Simulation summary

| crystal | space group | system | experiment | method | remark | result |
|---|---|---|---|---|---|---|
| SrFe3C4O12 | No. 146 | - | - | hybrid DFT (HSE06) | - | calculated electronic band gap 3.80 eV |
| PuNpTe6 | No. 38 | - | - | r²SCAN+rVV10 | - | magnetisation μ0M 0.41 T; spin polarization at EF 37 % |
| Al2WO6 | P-31m | -3.6% biaxial strain in the (0001) plane | - | DFT (r2SCAN) | - | volume 8.9 A^3/atom |
| ReFeCa2O6 | No. 14 | - | saturation moment per atom = 0.312 μB (polycrystal, 4 K, extraction magnetometry at 30 T) | r²SCAN+U | - | magnetisation μ0M 0.30 T |
| Ga2AgY | No. 62 | - | - | DFT (r2SCAN) | - | dNN(Ga–Ga) 2.63 Å; NN Ag–Ga separation 2.69 Å; NN Y–Ga separation 2.97 Å |
| Mn8Ca3NaSi8 | No. 123 | - | - | DFT (r2SCAN) | - | largest site-resolved magnetic moment 3.49 Bohr magnetons; magnetisation μ0M 0.00 T; Fermi-level spin polarization magnitude 0.00 %; energy of the lowest non-ferromagnetic order relative to the ferromagnetic state -192 meV per magnetic atom |
| (100) PbAgSeF surface | No. 129 | 12.3 Å thick film | - | optB88-vdW | doubtful: it includes the strain energy of another functional's geometry | specific surface energy 0.67 J m⁻² |
| SmPt2Si2 | P4/nmm | - | - | DFT (r2SCAN) | 4f moments left out | net magnetization 0.00 μB/atom |